First-principles data

r²SCAN+rVV10 predicts that Ca₈Bi₃Sb₃ in C2 has a mean Ca Bader volume of 15.5 Å3, a mean Bi Bader volume of 51.5 Å3 and a mean Sb Bader volume of 50.4 Å3.
r²SCAN+rVV10 predicts that LiBiSe₂ in P3m1 has an enthalpy of formation of -0.81 eV per atom.
r2SCAN gives BaH₂SiP₄O₁₄ in P1̄ a bulk modulus divided by modulus of rigidity of 1.57, a compressional wave velocity of 5.69 km/s, a sound velocity v_T (shear mode) of 3.34 km/s, an average acoustic velocity of 3.70 km/s, a Debye temperature θ_D of 485 K and a minimal lattice thermal conductivity (k_min) of 1.3 W/mK.
r²SCAN with HSE06 band edges gives C on Sb's site in Ti2Ni2GaSb in I-42d (remark: further charges may be stable) a ZPL energy for electron capture by the 0 charge state of 0.55 eV, a relaxation energy E_rel (electron capture, initial charge 0) of 0.36 eV, a mean phonon energy E_ph for capture of an electron by the 0 charge state of 20 meV, a lower-bound estimate of the Huang–Rhys parameter S for electron trapping in charge state 0 of 17.6 and a classical electron capture barrier for charge state 0 of 0.03 eV.
HSE06 gives Na₂YAgBr₆ in R3 an electron effective mass of 0.45 m_0.
r2SCAN gives MgNi in Fd3̄m an enthalpy of formation of -0.14 eV per atom.
PBEsol gives thortveitite-type Sc2Ge2O7 in C2/m (-1.5% biaxial strain in the (100) plane) a lowest Γ-point phonon frequency excluding acoustic modes (imaginary reported as negative) of -55.19 1/cm, an orientationally averaged electronic relative permittivity ε_r,∞ of 3.899 and a n_∞ (orientational average) of 1.975. Experiment gives unstrained Sc2Ge2O7 (C2/m) a refractive index of 1.847.
r²SCAN+rVV10 predicts that CsBa₂PaS₅ in Immm has a mean energy of the filled protactinium 5f states measured from the valence band edge of -1.25 eV, a S 3p orbital occupancy per atom of 4.9 and a mean energy of the filled sulfur 3p states measured from the valence band edge of -1.55 eV.
DD-r²SCANH gives mercury selenide in P3₂21 (+2.4% axial strain in the [11̄00] direction) a calculated energy gap of 2.21 eV. Experimentally, unstrained HgSe (F-43m) has a band gap of 0.0 eV (zero-gap material).
r2SCAN predicts that MnAlCr2Se6 in R3 has a Mn-3d N(E_F) per eV per Mn atom of 0.55, an Al-3p N(E_F) per eV per Al atom of 0.057, a Cr-3d N(E_F) per eV per Cr atom of 0.24 and a Se-4p N(E_F) per eV per Se atom of 0.33.
HSE06 gives calcium hexafluorosilicate in R3̄ an a of 5.500 Å, a c-axis lattice parameter of 13.69 Å, a density ρ of 2.531 g/cm3 and an average nearest-neighbour interatomic distance of 1.764 Å. Experimentally, it has a = 5.35, c = 13.583 Å (laboratory powder X-ray diffraction). Experimentally, CaSiF6 (phase not stated) has a density of 2.66 g/cm³ (291 K).
DD-RSH-CAM with spin-orbit coupling gives LaAlN2 in Pna21 a calculated energy gap of 3.22 eV.
r2SCAN predicts that BeZnGe₂As₄ in I4̄ has a Kurtz–Perry effective second-harmonic generation coefficient d_KP of 87.4 pm/V, a maximum SHG coefficient d for parallel pump and harmonic polarizations of 119 pm/V and a Miller's delta of 0.063 pm/V.
r2SCAN gives Cd2OTe in I-42d a strong optical absorption onset E_onset at 10 μm⁻¹ of 1.984 eV, a reflectance R at λ = 589 nm of 26.70 %, a n at 589 nm of 3.034, an imaginary refractive index (589 nm) of 0.534, a n at 193 nm of 1.828 and an imaginary refractive index (193 nm) of 1.861.
r2SCAN predicts that RbZn₄SbO₇ in P6₃mc has a zz component of the Rb electric-field-gradient tensor in its principal axis system of -0.006 ×10²¹ V/m², an EFG asymmetry parameter η at the Rb site of 0.00, a magnitude of C_Q(Rb) of 0.018 MHz, a maximum rubidium nuclear quadrupole resonance (NQR) frequency of 0.009 MHz, a zz component of the Sb electric-field-gradient tensor in its principal axis system of 0.63 ×10²¹ V/m² and an EFG asymmetry parameter η at the Sb site of 0.00.
RPBE predicts that rock-salt calcium sulfide in Fm3̄m has an a of 5.787 Å. Experiment gives CaS (Fm-3m) a = 5.695 Å (powder, 298 K).
r2SCAN predicts that RbDyO₂ in R3̄m has a mean Rb Bader volume of 22.9 Å3, a mean Dy Bader volume of 13.9 Å3 and a mean O Bader volume of 15.7 Å3.
r2SCAN gives Ba₂MgAu₄In₃ in P4̄m2 a DOS(E_F) of 0.67 per eV per atom.
r²SCAN with HSE06 band edges predicts that P_Si in paracelsian-type SrGa₂Si₂O₈ (4e site at (0.45, 0.7, 0.06), most favorable growth conditions for the defect) (remark: further charges may be stable) has a defect formation energy at the valence band maximum (q = +1) of -3.44 eV, a defect formation energy at the valence band maximum (q = 0) of 1.62 eV and a defect formation energy at the valence band maximum (q = -1) of 7.70 eV.
r²SCAN+rVV10 gives neutral Va_Cs in Cs₂AuBr in P4/mmm (Cs-rich growth conditions) an unrelaxed formation energy E_f of 4.01 eV.
r2SCAN gives BaCa2Au9 in R-3m an interband ε_2 at 3 eV of 6.3 and an interband ε_2 at 5 eV of 5.3.
r2SCAN gives VNiAl₂ in P4/mmm an enthalpy of formation of -0.50 eV per atom.
r2SCAN predicts that YMg₂Au₈ in C2/m has a DOS(E_F) (with SOC) of 0.26 per eV per atom.
r2SCAN gives AgZn₂AlS₄ in I4̄2m a specific isochoric heat capacity c_v at T = 298 K of 0.451 J/(g K).